DFT results

weissbergite (thallium antimony sulfide) | r2SCAN+rVV10 | distance to the next valence band: 0.22 eV
CeSe2Br2 in P-1 | r2SCAN+rVV10 shifted to the HSE06 gap | theoretical onset above band gap: 0.17 eV | onset of direct absorption at 10 per μm: 1.78 eV | direct absorption at 589 nm: 15 per μm | efficiency of an ideal solar cell 0.5 μm thick by direct absorption: 26.9 %
Ba4MnTiO8 in Cmmm | r2SCAN+U | density: 6.19 g/cm³ | energy above competing phases: 8 meV/atom
Sc2RuIn3 in P6_3/mmc | DFT-r2SCAN | volume: 20.6 Å³ per atom
thallium gallium diselenide in I4/mcm | HSE06+SOC | undoped carriers of each sign (600 K): 3.2e+16 per cm³ | undoped carriers of each sign (900 K): 6e+17 per cm³
TiIr in P4/mmm | DFT-r2SCAN | nearest neighbours (Ti–Ir): 2.70 Å
InGa3Sb4Se4 in Cm | rVV10 | energy of formation: -0.32 eV per atom
MgCdZn2Te4 in I-42m, V_Mg center, in the growth environment that most promotes this defect | r2SCAN+rVV10 with HSE06 band edges (remark: further charges may be stable) | formation energy with Fermi level at valence band top (charge +3): 1.77 eV | formation energy with Fermi level at valence band top (charge +2): 1.75 eV | formation energy with Fermi level at valence band top (charge 0): 1.90 eV | formation energy with Fermi level at valence band top (charge -1): 2.24 eV | formation energy with Fermi level at valence band top (charge -2): 3.08 eV
C4H6O2S2 in P-1, pressure: 3 GPa | r2SCAN+rVV10 | volume: 9.0 Å³ per atom [experiment: C4H6O2S2 (P-1) at ambient pressure: volume 10.92 Å³/atom (153 K, diffraction)]
HgZn2SeTe2 in Imm2, [010] axis strained uniaxially by -0.5% | DFT-PBEsol | volume: 28.0 Å³ per atom
Cd2HgZnTe3S in Pmm2 | SevenNet-l3i5 (machine-learned potential) | bulk modulus: 37 GPa
Al2S3 in I41/amd, F on S's site, site 16h at 0 0.01 0.08 | r2SCAN with HSE06 band edges | transition level above valence band (+1/0): 2.54 eV | transition level below conduction band (+1/0): 0.05 eV
ZnSeO3 in Pbca, at 300 K | DFT-r2SCAN | median free path (heat carriers): 22 nm | median speed (heat carriers): 2.0 km/s | median lifetime (heat carriers): 8.4 ps
Ag2BeSiS4 in I-4, (112) surface, terminated by half a plane of S over Ag2BeSi, from the bulk band edges | DFT-r2SCAN | surface ionization energy: 6.02 eV
K2PtCl4F2 in I4/mmm | r2SCAN shifted to the HSE06 gap | refractive index at 589 nm (across c): 1.90 | refractive index at 589 nm (along c): 1.68
FrLuTe4 in P4/nbm | r2SCAN+rVV10 | field gradient Vzz (Te): 71.1 ×10²¹ V/m² | field gradient's asymmetry (Te): 0.23
RbKRuO4 in P2_1/m | DFT-r2SCAN | field gradient Vzz (Rb): -1.68 ×10²¹ V/m² | field gradient's asymmetry (Rb): 0.46 | quadrupole coupling size (Rb): 5.41 MHz | highest NQR line (Rb): 2.80 MHz | field gradient Vzz (K): -1.66 ×10²¹ V/m² | field gradient's asymmetry (K): 0.09
Ir2HfGa in I4/mmm | DFT-r2SCAN | electrons per atom (filled shells, Ga 4p): 2.3 | band centre from the Fermi level (filled shells, Ga 4p): -4.30 eV
copper selenophosphate in I-42m, (101) surface, terminated by half a plane of Cu over Se and Cu | DFT-r2SCAN | mean surface energy: 0.34 J/m² | mean tensile surface stress averaged over directions: -0.3 N/m
Au3InBi2 in Cmcm | r2SCAN+rVV10 | elastic constant (C44): 30.4 GPa | elastic constant (C55): 23.2 GPa | elastic constant (C66): 13.1 GPa
GaAl3P2Sb2 in R3m, under +2.4% shear between [11-20] and [1-100] | DFT-PBEsol | lowest optical phonon at the zone centre (negative if imaginary): 40.30 cm⁻¹
K2TiN2 in P-3m1, +2.4% biaxial strain in the (0001) plane | r2SCAN+rVV10 | density of states within about 0.2 eV of the Fermi level: 0.479 states/eV per atom | energy relative to the unstrained cell: 11.51 meV/atom | mean in-plane stress, positive in tension: 4.142 GPa
defect chalcopyrite zinc gallium selenide in I-4, holes | HSE06+SOC | highest power factor over relaxation time (300 K): 8.4 ×10¹⁰ W/(m K² s) | highest power factor over relaxation time (600 K): 29 ×10¹⁰ W/(m K² s) | highest power factor over relaxation time (900 K): 52 ×10¹⁰ W/(m K² s)
AuScSnTe3 in P2_1/m | r2SCAN+rVV10 | electron density of states mass: 0.91 m_e | effective density of conduction states at 300 K: 2.2e+19 per cm³ | distance to the next conduction band: 0.44 eV | hole mass: 0.29 m_e | hole density of states mass: 1.2 m_e | effective density of valence states at 300 K: 3.2e+19 per cm³